Computed values

r²SCAN predicts that tetragonal Cd2SnSiSb4 (I-4, no. 82) (remark: without LO-TO splitting) has a highest Γ-point phonon frequency of 322 cm^-1.
PET-OMat-S (machine-learned potential) predicts that Ru5Ni (P-6m2) (remark: without LO-TO splitting) has a highest Γ-point phonon frequency of 262 cm^-1.
HSE12 gives trigonal CaScCu2Ge2 (P-3m1, no. 164) (remark: without LO-TO splitting) a highest Γ-point phonon frequency of 249 cm^-1.
MACE-MPA-0 (machine-learned potential) predicts that rhombohedral Y6NbSe12 (R-3, no. 148) (remark: without LO-TO splitting) has a highest Γ-point phonon frequency of 196 cm^-1.
GGA-PBEsol predicts that trigonal Mg3Zn3Se5Te (P3m1, no. 156) (remark: without LO-TO splitting) has a highest Γ-point phonon frequency of 322 cm^-1.
PET-OMat-S (machine-learned potential) predicts that rhombohedral RbCrSe2 (R-3m, no. 166) (remark: without LO-TO splitting) has a highest Γ-point phonon frequency of 248 cm^-1.
r²SCAN gives Ga3AlN2As2 (Cm) (remark: without LO-TO splitting) a highest Γ-point phonon frequency of 557 cm^-1.
GGA-PBEsol predicts that monoclinic aluminum vanadate (AlVO4) (P2/c, no. 13) (remark: without LO-TO splitting) has a highest Γ-point phonon frequency of 836 cm^-1.
r²SCAN gives Mg2ScPb (P4/mmm) (on the lattice of Mg2ScSn) (remark: without LO-TO splitting) a highest Γ-point phonon frequency of 274 cm^-1.
GGA-PBEsol gives tetragonal V7W (I4/mmm, no. 139) (remark: without LO-TO splitting) a highest Γ-point phonon frequency of 282 cm^-1.
GGA-PBEsol gives tetragonal CuHg2BS4 (I-4, no. 82) (+0.75% [100] uniaxial strain) (remark: without LO-TO splitting) a highest Γ-point phonon frequency of 613 cm^-1.
PET-MAD-S 1.6 (machine-learned potential) predicts that rhombohedral BiScF6 (R-3, no. 148) (remark: without LO-TO splitting) has a highest Γ-point phonon frequency of 588 cm^-1.
r²SCAN gives alpha-tantalum hemicarbide (P-3m1, no. 164) (remark: without LO-TO splitting) a highest Γ-point phonon frequency of 653 cm^-1.
PET-MAD-S 1.6+D3(BJ) (machine-learned potential) predicts that monoclinic Hg3ZnTe4 (Pm, no. 6) (-3.6% [100] uniaxial strain) (remark: without LO-TO splitting) has a highest Γ-point phonon frequency of 186 cm^-1.
r²SCAN predicts that monoclinic Cd3HgZn2Te6 (Cm, no. 8) (remark: without LO-TO splitting) has a highest Γ-point phonon frequency of 176 cm^-1.
GGA-PBEsol predicts that orthorhombic zirconium digermanide (ZrGe2) (Fddd, no. 70) (remark: without LO-TO splitting) has a highest Γ-point phonon frequency of 265 cm^-1.
PET-OMat-S (machine-learned potential) gives purple plague (AuAl2) ((111) plane strained biaxially by -1.5%, remaining dimensions unchanged) (remark: without LO-TO splitting) a highest Γ-point phonon frequency of 255 cm^-1.
r²SCAN gives rhombohedral SrLaPSe (R3m, no. 160) ((0001) plane strained biaxially by +1.6%, remaining dimensions unchanged) (remark: without LO-TO splitting) a highest Γ-point phonon frequency of 235 cm^-1.
r2SCAN+D3(BJ) gives tetragonal Cu4ZrS4 (I-42m, no. 121) (remark: without LO-TO splitting) a highest Γ-point phonon frequency of 438 cm^-1.
PET-OMAD-S (machine-learned potential) predicts that Pb2Si3Ge5 (R3m) (remark: without LO-TO splitting) has a highest Γ-point phonon frequency of 367 cm^-1.
PET-OMat, harmonic, on a structure that the potential relaxed and DFT didn't gives diamond (carbon) (remark: without LO-TO splitting) a highest Γ-point phonon frequency of 1245 cm^-1. Experimentally, it has a highest zone-centre phonon of 1332 cm⁻¹ (diamond, single crystal, Raman).
r²SCAN predicts that orthorhombic Ba2NbN3 (Cmce, no. 64) (remark: has imaginary modes; without LO-TO splitting) has a highest Γ-point phonon frequency of 929 cm^-1.
r²SCAN gives orthorhombic magnesium orthosilicate (Mg2SiO4) (Fddd, no. 70) (remark: without LO-TO splitting) a highest Γ-point phonon frequency of 988 cm^-1. When Mg2SiO4 (spinel, Fd-3m) is measured, the highest zone-centre phonon is 837 cm⁻¹ (powder, micro-Raman).
r²SCAN gives Y4RhAl (F-43m) (remark: without LO-TO splitting) a highest Γ-point phonon frequency of 241 cm^-1.